DFT results

rhombohedral CaLaSbTe (space group R3m) by HSE06 → calculated minimum direct energy gap 1.53 eV, calculated E<sub>g</sub>^SOC 0.58 eV, calculated lowest direct energy gap with spin–orbit effects 1.40 eV
tetragonal Cs<sub>2</sub>PdBr<sub>2</sub>F<sub>4</sub> (space group I4/mmm) by r²SCAN+rVV10 → splitting of the top two valence bands 0.00 eV
BaSrC3 (space group P21/m), (001) surface by r²SCAN+rVV10 → specific surface energy 0.70 J/m^2
trigonal CrGa<sub>2</sub>S<sub>4</sub> (space group P-3m1) by r2SCAN (remark: doubtful: it includes the strain energy of another functional's geometry) → formation energy -0.82 eV atom⁻¹
tetragonal CoAg<sub>5</sub> (space group P4/mmm) by PBEsol+DMFT → max. long-lived d moment (PM state) 1.785 Bohr magnetons, largest instantaneous d-shell magnetic moment 1.915 Bohr magnetons
diamond-cubic Ge (space group Fd-3m), Al on Ge's site, in the growth that favours it most by r²SCAN with HSE06 band edges → defect formation energy at mid-gap -0.05 eV
P4/mmm FeNi(001) on P63/mmc MoTe2(0001) by r²SCAN+rVV10 (remark: this method failed a lab check: work of separation) → work of separation W<sub>sep</sub> 1.48 J/m^2
tetragonal Na<sub>2</sub>MnGe<sub>2</sub>Se<sub>6</sub> (space group I4/mcm) by BEEF-vdW → volume per atom 28.1 Å³/atom [experiment: volume 26.19 Å³/atom (153 K, diffraction)]
orthorhombic Mg<sub>2</sub>CoNiGe<sub>2</sub> (space group Ibam) by r2SCAN → volume per atom 15.5 Å³/atom
rock-salt MgSe (space group Fm-3m), interstitial Mg, in the growth that favours it most by r²SCAN with HSE06 band edges (remark: further charges may be stable) → formation energy (charge +2, Fermi level at VBM) -1.43 eV, formation energy (charge +1, Fermi level at VBM) 1.17 eV, formation energy (charge 0, Fermi level at VBM) 3.81 eV
rhombohedral Bi<sub>3</sub>Mg<sub>2</sub>Sb<sub>3</sub>O<sub>14</sub> (space group R-3m), p-type carriers by r²SCAN + SOC → Seebeck coefficient at 300 K and a carrier concentration of 1e+18 cm⁻³ 732 μV/K, Seebeck coefficient at 300 K and a carrier concentration of 1e+19 cm⁻³ 534 μV/K, Seebeck coefficient at 300 K and a carrier concentration of 1e+20 cm⁻³ 336 μV/K, Seebeck coefficient at 300 K and a carrier concentration of 1e+21 cm⁻³ 141 μV/K
In4Ga3P6As (space group Imm2), Sn substituting for P (site 6 of 6), 1 in 12 by r²SCAN+SOC (remark: doubtful: it includes the strain energy of another functional's geometry) → substitution energy 1.82 eV
monoclinic KLiSnSe<sub>2</sub> (space group C2/m) by r²SCAN+rVV10 → E<sub>hull</sub> 48 meV atom⁻¹, energy of cohesion 3.31 eV atom⁻¹, volumetric mass density 3.79 g/cm^3, energy of formation including the spin-orbit interaction -1.022 eV atom⁻¹
TaPtSe3Te (space group Cm) by PET-OMAD-S (machine-learned potential) (remark: doubtful: it includes the strain energy of another functional's geometry) → formation energy -0.49 eV atom⁻¹
tetragonal VMo<sub>2</sub>B<sub>2</sub> (space group P4/mbm) by r2SCAN → partial DOS of V 3d states at E<sub>F</sub> per eV and V atom 1.20, partial DOS of Mo 4d states at E<sub>F</sub> per eV and Mo atom 0.50, partial DOS of B 2p states at E<sub>F</sub> per eV and B atom 0.088
tetragonal Cs<sub>2</sub>ZnGeTe<sub>4</sub> (space group I-42m) by r²SCAN+rVV10 shifted to the HSE06 gap → calculated E<sub>onset</sub> − E<sub>g</sub> 0.78 eV, photon energy hν at the 10 per micron onset of direct absorption 2.38 eV, α at 589 nm (direct transitions only) 0.45 per μm, limiting efficiency of a 0.5-micrometre-thick solar cell based on the direct absorption spectrum 11.7 %